- Sr5La3Ru4Ta4O24 (space group No. 1): DFT-r2SCAN calculated E_g 0.00 eV
- Sr2SnS4 (space group No. 40), N_S, Wyckoff position 4b at (0.25, 0.07, 0.81): r2SCAN+rVV10 with HSE06 band edges emission FWHM at 300 K for electron capture in charge state 0 0.45 eV
- Zr2Ga (space group I4/mcm): HSE06+D3 a 6.579 Å, c 5.351 Å; vs lab value: a = 6.708, c = 5.437 Å (diffraction)
- Pb2Se5 (space group No. 1): r2SCAN + SOC (remark: The undoped crystal's own electrons and holes change the coefficient by 10 μV/K or more up to 10¹⁸ per cm³ at 300 K, up to 10¹⁹ at 600 K and up to 10²⁰ at 900 K, and the second set's often at heavier doping and lower temperature too. Those values, of which some even have their sign reversed, hang on the gap, and on giving electrons and holes the same relaxation time. r2SCAN usually makes a gap too narrow. HSE06 gives these bands a gap of 0.59 eV) σ_3/τ (undoped, 300 K) 0.012 ×10¹⁸ per Ω m s, σ_3/τ (undoped, 600 K) 0.35 ×10¹⁸ per Ω m s, σ_3/τ (undoped, 900 K) 1.1 ×10¹⁸ per Ω m s
- C4H5N3O2 (space group P1), at 1.5 GPa: rVV10 (remark: doubtful: it relaxed to a cell whose proportions differ from the given one's by over 8%) average volume per atom 8.6 Å³/atom; vs lab value: C4H5N3O2 (P1) at ambient pressure: volume = 9.69 Å³/atom (105 K, diffraction)
- Ta2FeIr9 (space group P4/mmm): DFT-r2SCAN bulk modulus B 333 GPa
- Sr2MgIn3 (space group Cm): DFT-HSE06 N(E) within ~0.4 eV of E_F 0.352 states/eV per atom
- NaPuBe2H8 (space group P-3): DFT-r2SCAN modulus of the Pu atomic spin moment with SO coupling 4.18 μ_B, total spin magnetization with SOC 4.88 μB per formula unit
- fluorite CdF2 (space group No. 225): revPBE+D3 highest Γ-point phonon frequency including LO-TO splitting 363 cm-1, LO phonon frequency at Γ 363 cm-1; vs lab value: zone-centre LO phonon = 404 cm⁻¹ (fluorite, 298 K)
- AgSn2As3 (space group No. 9): r2SCAN+rVV10 stiffness matrix element C11 93.5 GPa, stiffness matrix element C12 43.2 GPa, stiffness matrix element C13 37.2 GPa, stiffness matrix element C22 97.9 GPa, stiffness matrix element C23 38.6 GPa, stiffness matrix element C33 101 GPa
- Pbcn Rh2O3(010)/C2/m Ca3V2O8(100): r2SCAN+rVV10 with HSE06 band edges valence band offset (Rh2O3 relative to Ca3V2O8) 1.29 eV, conduction band offset (Rh2O3 relative to Ca3V2O8) -1.15 eV
- CoSc7Cl12 (space group No. 148), holes: r2SCAN + SOC (remark: The undoped crystal's own electrons and holes change the coefficient by 10 μV/K or more up to 10¹⁹ per cm³ at 300 K, up to 10²¹ at 600 K and up to 10²¹ at 900 K, and the second set's often at heavier doping and lower temperature too. Those values hang on the gap, and on giving electrons and holes the same relaxation time. r2SCAN usually makes a gap too narrow. HSE06 gives these bands a gap of 0.65 eV) (S²σ/τ)_max at T = 300 K 12 ×10¹⁰ W/(m K² s), (S²σ/τ)_max at T = 600 K 13 ×10¹⁰ W/(m K² s), (S²σ/τ)_max at T = 900 K 10 ×10¹⁰ W/(m K² s)
- Ca3MgBr8 (space group No. 166): r2SCAN+rVV10 shifted to the HSE06 gap refractive index n (λ → ∞) 1.79, high-frequency dielectric constant ε_∞ 3.19, index of refraction n for 589 nm light 1.82, optical anisotropy Δn in the long-wavelength limit 0.029, birefringence at 589 nm 0.031, V_d 35
- Sr6Nb7O21 (space group No. 148): DFT-r2SCAN electric field gradient (EFG) V_zz at strontium nuclei -0.84 ×10²¹ V/m², Sr-site field-gradient asymmetry parameter 0.68, modulus of the strontium nuclear quadrupole coupling e²Qq/h 6.23 MHz, highest NQR transition frequency for Sr 0.999 MHz
- RbAgRuF6 (space group P312): DFT-r2SCAN mean Ru spin magnetic moment including the spin polarization it induces 2 μ_B
- Li2Mg2(SO4)3 (space group Pbcn): DFT-r2SCAN ΔE_hull 0.0 meV per atom, cohesive energy (E_coh) 4.71 eV per atom, calculated density 2.57 g cm⁻³
- Rb8Fe2O7 (space group No. 14): r2SCAN+U stiffness matrix element C11 73.3 GPa, stiffness matrix element C12 24.7 GPa, stiffness matrix element C13 20.0 GPa, stiffness matrix element C22 65.3 GPa, stiffness matrix element C23 24.8 GPa, stiffness matrix element C33 55.2 GPa
- ordered GaTe0.5S0.5 (space group No. 186), under biaxial strain of +2.4% in the (0001) plane, other dimensions fixed: rVV10 (remark: without LO-TO splitting) highest optical phonon frequency at Γ 270 cm-1
- MgCr3VTe8 (space group No. 160): HSE12 calculated E_g 0.00 eV
- Ga3AlP2Sb2(11-20) surface (space group No. 156), 10.2 Å thick film: DFT-HSE06 conduction band minimum below the vacuum level 3.76 eV
- SrAu2Ge2 (space group No. 139): DFT-r2SCAN unscreened plasma energy of the conduction electrons 5.79 eV, minimum principal-axis bare plasma energy ħω_p,min 5.17 eV, lowest plasmon energy 13.95 eV, opaque-surface solar absorptance α_sol 43 %, light transmittance τ_v of a 10 nm layer 29 %, hyperbolic spectral bandwidth Δ(ħω) 0.00 eV
- a-(ZnO)0.753(SiO2)0.172(In2O3)0.075: DFT-r2SCAN (remark: a learned potential made the glass) static relative permittivity ε_r 10.913
- HgZnS2 (space group Pmn21), S vacancy, site 2a at 0 0.11 0.61, in the growth that favours it most: r2SCAN with HSE06 band edges formation energy (E_F = E_g/2) 0.74 eV
- Ru2ZnSb (space group No. 225): DFT-r2SCAN interband contribution to ε_2 at 0.5 eV 20, interband contribution to ε_2 at 0.75 eV 7.8, interband contribution to ε_2 at 1 eV 4.0, interband contribution to ε_2 at 1.25 eV 3.8, interband contribution to ε_2 at 1.5 eV 5.5, interband contribution to ε_2 at 2 eV 15